First-principles data

r²SCAN+D3(BJ) predicts that orthorhombic CH₃SiNO (Pnma) (remark: doubtful) has a volume per atom of 12.1 Å³/atom.
LAK gives cubic palladium zinc arsenide PdZnAs (F4̄3m) a density of states N(E) averaged over approximately EF ± 0.4 eV of 0.335 states/eV per atom.
r²SCAN with HSE06 band edges predicts that O vacancy in double perovskite Ba2ScTaO6 (Fm-3m) (remark: further charges may be stable) has a full width at half maximum of the emission band at room temperature for hole capture at charge +1 of 0.59 eV.
r²SCAN+U shifted to the HSE06 gap predicts that orthorhombic gadolinium iron oxide Gd₃FeO₆ (Cmc2₁) has an E_onset (direct absorption, α = 1/μm) of 4.60 eV, a calculated absorption onset energy minus bandgap of 0.26 eV, an E_onset (direct absorption, α = 10/μm) of 4.80 eV, an α_dir(589 nm) of 0.00 per μm and a photovoltaic efficiency limit of a 0.5 μm film from direct optical transitions of 0.0 %.
DFT-r2SCAN predicts that ScPdSb (P63mc) has a density of states at the Fermi level of 0.12 per eV per atom.
DFT-HSE06 gives hexagonal Ca1 O1 Te1 Zn1 (P6₃mc) (at the lattice parameters of SrZnOTe) a calculated direct band gap of 2.464 eV.
DFT-r2SCAN predicts that hexagonal strontium nickel palladium phosphide Sr₂NiPdP₂ (P6̄m2) has an elastic stiffness C11 of 156 GPa, an elastic stiffness C12 of 79.0 GPa, an elastic stiffness C13 of 42.7 GPa, an elastic stiffness C33 of 117 GPa and an elastic stiffness C44 of 37.0 GPa.
DFT-r2SCAN predicts that CaTi4O9 (P4/n) has a conduction-band Fröhlich electron–phonon coupling constant of 2.56, a polaron binding energy E_pol (electron) of 211 meV, an electron effective mass including polaronic renormalisation of 2.9 m0, a hole Fröhlich coupling constant of 4.45, a stabilisation energy of the hole polaron of 381 meV and a m_pol (holes) of 19 m0.
DFT-r2SCAN gives Sc2RhPdGa4 (Amm2) an elastic shear modulus of 47.1 GPa, a modulus of elasticity of 125 GPa, a Poisson ratio of 0.33, a ρ of 7.21 g/cc, an inverse volume compressibility of 121 GPa and an AU of 0.95.
r²SCAN+U gives perovskite YTiO3 (Pnma) a Curie temp. of 55 K, a molecular-field ordering temperature of 76 K, a Weiss temperature of 76 K, a magnon bandwidth of 75 meV, a spin-wave stiffness of 100 meV Å² and a magnetic exchange stiffness (Aex) of 0.69 pJ/m. As measured, YTiO3 (Pnma) has a Curie temperature of 30 K (perovskite) and a Curie-Weiss temperature of 33 K (magnetic susceptibility).
r²SCAN+rVV10 predicts that orthorhombic Ac4 As1 Te3 (Cmmm) has a magnetic moment of 0.00 μB per atom.
r²SCAN+rVV10 with HSE06 band edges gives a ZrS₃(001) [P2₁/m]/GaF₃(011̄2) [R3̄c] junction a valence band offset ΔEv (positive if lower in GaF₃) of 6.54 eV and a conduction band offset ΔEc (positive if lower in GaF₃) of 0.742 eV.
r²SCAN+U gives orthorhombic lithium chromium titanium oxide Li₂CrTiO₄ (Pnma) a saturation magnetic polarisation Js of 0.32 T.
DFT-r2SCAN predicts that Mg2Ga3CrS8 (R-3m) has an elastic shear modulus of 34.4 GPa, a modulus of elasticity of 90.7 GPa, a Poisson ratio of 0.32, a ρ of 3.47 g/cc, an inverse volume compressibility of 83.6 GPa and an AU of 1.7.
r²SCAN+rVV10 and r²SCAN gives tetragonal silver tantalum niobium sulfide Ag₆TaNbS₈ (P4̄m2) a wavenumber ν̃ of the most intense IR line of 376 cm⁻¹, an IIR of the strongest band of 462 km/mol, a sum of infrared (IR) band intensities of 1095 km/mol and an ωLO,max of 395 cm⁻¹.
r²SCAN+rVV10 and r²SCAN gives orthorhombic lanthanum aluminum selenide La₃AlSe₆ (Cmc2₁) an elastic stiffness C44 of 18.2 GPa, an elastic stiffness C55 of 17.6 GPa and an elastic stiffness C66 of 19.6 GPa.
DFT-PBEsol gives delafossite CuGaO2 (R-3m) (+0.75% uniaxial strain along [11-20]) a volume per atom of 11.0 Å³/atom. In the lab, unstrained CuGaO2 (R-3m) shows a volume of 11.32 Å³/atom (diffraction).
DFT-r2SCAN predicts that the (1 1 0) beta-MnNi surface (top layer MnNi, then MnNi) has an on-site magnetic moment μ of the outermost Mn atoms of 3.92 μB and an on-site magnetic moment μ of the outermost Ni atoms of 0.77 μB.
DFT-r2SCAN predicts that orthorhombic yttrium indium germanide Y₂In₃Ge₃ (Pmmm) has a bulk modulus B0 of 70 GPa.
r²SCAN+rVV10 predicts that a neutral Sn self-interstitial in monoclinic As1 S1 Sn4 Te2 (P2/m) (supercell of 32 atoms) has a density of states N(E) averaged over approximately EF ± 0.4 eV of 0.246 states/eV per atom.
r²SCAN+U gives Ce2Br5F2 (Cmmm) a distance between the nearest cerium and fluorine atoms of 2.25 Å and a distance between the nearest cerium and bromine atoms of 2.93 Å.
r²SCAN+rVV10 gives monoclinic Ag1 Bi2 Ge1 Te4 (P2/m) an average volume of silver atoms by Bader partitioning of 21.1 Å³, an average volume of bismuth atoms by Bader partitioning of 27.9 Å³, an average volume of germanium atoms by Bader partitioning of 21.0 Å³ and an average volume of tellurium atoms by Bader partitioning of 33.9 Å³.
DD-RSH-CAM predicts that substitutional Mg on the Y site in hexagonal yttrium indium oxide (P6₃cm) (site 2a: 0 0 0) (remark: further charges may be stable) has a (2+/+) double donor level above the valence band of 1.83 eV, a (2+/+) double donor level below the conduction band of 2.94 eV, a (+/0) donor level above the valence band of 1.87 eV, a (+/0) donor level below the conduction band of 2.90 eV, a (0/-) acceptor level above the valence band of 2.01 eV and a (0/-) acceptor level below the conduction band of 2.76 eV.
HSE06+D3 gives orthorhombic thulium gallium sulfide TmGaS₃ (Ama2) (remark: 4f levels left out) a calculated E_gap of 2.83 eV.
HSE06 + SOC gives CrB-type vanadium monoboride an intrinsic Seebeck coefficient at room temperature with DOS scattering of -5 μV/K, an intrinsic Seebeck coefficient at 600 K with DOS scattering of -7 μV/K and an intrinsic Seebeck coefficient at 900 K with DOS scattering of -11 μV/K.
r²SCAN+rVV10 predicts that KCl(100) [Fm3̄m] on GaSb(100) [F4̄3m] has a work of separation per unit area of 0.289 J m-2, a shortest interatomic distance across the interface of 2.67 Å and an interface dipole Δ of -1.46 eV.
DFT-r2SCAN gives tetragonal samarium cobalt silicide SmCoSi (P4/nmm) a density of states N(E) averaged over approximately EF ± 0.2 eV of 1.561 states/eV per atom, a DOS spin polarization near EF of 64.83 % and a largest atomic spin magnetic moment of 5.423 μB.
r²SCAN+rVV10 predicts that HfMo₂(110) [Fd3̄m] on GdGaO₃(100) [Pnma] has a shortest interatomic distance across the interface of 2.06 Å and an interface dipole Δ of -0.18 eV.
r²SCAN+rVV10 gives AgSnTeSe (R-3m) a zz component of the Se electric-field-gradient tensor in its principal axis system of 5.60 ×10²¹ V/m² and an EFG asymmetry (Se) of 0.00.
DFT-r2SCAN predicts that tetragonal calcium nickel platinum silicide CaNiPtSi₂ (I4̄m2) has an elastic stiffness C11 of 198 GPa, an elastic stiffness C12 of 63.0 GPa, an elastic stiffness C13 of 94.3 GPa, an elastic stiffness C33 of 208 GPa, an elastic stiffness C44 of 71.1 GPa and an elastic stiffness C66 of 22.4 GPa.
DFT-r2SCAN predicts that Y5Ag4In (P4/mmm) has an unscreened Drude plasma energy of 3.96 eV, a minimum principal-axis bare plasma energy ħω_p,min of 3.38 eV, an energy of the lowest plasmon mode of 11.51 eV, a localised surface plasmon Q factor (−ε1/ε2) for 633 nm light of 0.29, a solar energy absorption of an opaque layer of 44 % and a daylight transmittance of a 10 nm film of 41 %.
optB88-vdW predicts that the (0 1 0) orthorhombic Ta-W-Mo compound Ta₂WMo₂ surface (Fmm2) (6.8 Å thin film) has a vacuum work function of 5.02 eV.